Mn2ZnN [C2/m] by r2SCAN -> E_hull 24 meV per atom, crystal binding energy relative to isolated atoms 3.56 eV atom⁻¹, density of states at the Fermi level 0.20 per eV per atom, band-structure Sommerfeld coefficient γ_band 1.88 mJ/(mol K²), ρ_calc 6.61 g cm⁻³
NbP [#187] by r2SCAN -> E_hull 11 meV per atom, crystal binding energy relative to isolated atoms 6.01 eV atom⁻¹, density of states at the Fermi level 0.19 per eV per atom, band-structure Sommerfeld coefficient γ_band 0.90 mJ/(mol K²), ρ_calc 6.42 g cm⁻³ [measured: NbP (I41md): Sommerfeld coefficient = 0.15 mJ/(mol K²) (below 10 K, from the heat capacity, on a single crystal); NbP (β-NbP): density = 6.48 g/cm³]
Rb2Zn5Sb4 [#63] by r²SCAN+rVV10 -> E_hull 0.0 meV per atom, crystal binding energy relative to isolated atoms 2.24 eV atom⁻¹, density of states at the Fermi level 0.02 per eV per atom, band-structure Sommerfeld coefficient γ_band 0.6 mJ/(mol K²), ρ_calc 5.68 g cm⁻³, formation energy per atom including spin-orbit coupling -0.301 eV atom⁻¹
CaMg4 [I4/m] by r2SCAN -> E_hull 67 meV per atom, crystal binding energy relative to isolated atoms 1.80 eV atom⁻¹, density of states at the Fermi level 0.43 per eV per atom, band-structure Sommerfeld coefficient γ_band 5.10 mJ/(mol K²), ρ_calc 1.76 g cm⁻³